First-principles data

With r2SCAN+rVV10, we obtain for GeKTe₃V (P2₁/m) a heat of formation of -0.59 eV per atom.

With r²SCAN, we obtain for NiRuTaZn (F-43m) a number of 3d electrons per zinc atom in filled states of 9.9 and a Zn 3d-band center vs. EF (occupied states) of -7.45 eV.

With r2SCAN+rVV10, we obtain for the 1L-GeSe/tantalum nitride (100) interface (remark: the sheet didn't stay whole) a monolayer–substrate separation of 2.719 Å, a contact work function of 3.137 eV and a change in vacuum level upon adsorption of the 2D material of 1.141 eV.

Calculations on CoSSn (P2₁/c) (at T = 600 K) with r²SCAN yield a lattice thermal conductivity along the a axis within a single 100 nm grain of 3.3 W m-1 K-1, a lattice thermal conductivity along the b axis within a single 100 nm grain of 3.4 W m-1 K-1 and a lattice thermal conductivity along the c axis within a single 100 nm grain of 3.5 W m-1 K-1.

Calculations on a film of iridium(111) [Fm-3m] on scandium oxysulfide (0001) [P6₃/mmc] with r2SCAN+rVV10 (remark: this method failed a lab check: work of separation) yield a work of separation W_sep of 1.11 J/m^2.

With r²SCAN, we obtain for AgCoTe₄ (P2/m) (P = 1 GPa) a lattice parameter a of 5.219 Å, a b-axis lattice constant of 3.953 Å, a unit cell dimension c of 7.332 Å, a mass density of 7.438 g/cm³ and a mean nearest-neighbor separation of 2.594 Å.

With rVV10, we obtain for β-As2Te3 (R-3m) (-0.8% biaxial strain in the (0001) plane) (remark: without LO-TO splitting) a highest-frequency Γ mode without LO–TO splitting of 187 cm⁻¹. In experiments on unstrained As2Te3 (R-3m), the highest zone-centre phonon is 198.3 cm⁻¹ (powder, 295 K, Raman scattering).

With r²SCAN, we obtain for La6Sn2C (Fm-3m) a C11 of 60.7 GPa, a C12 of 33.6 GPa and a C44 of 29.1 GPa.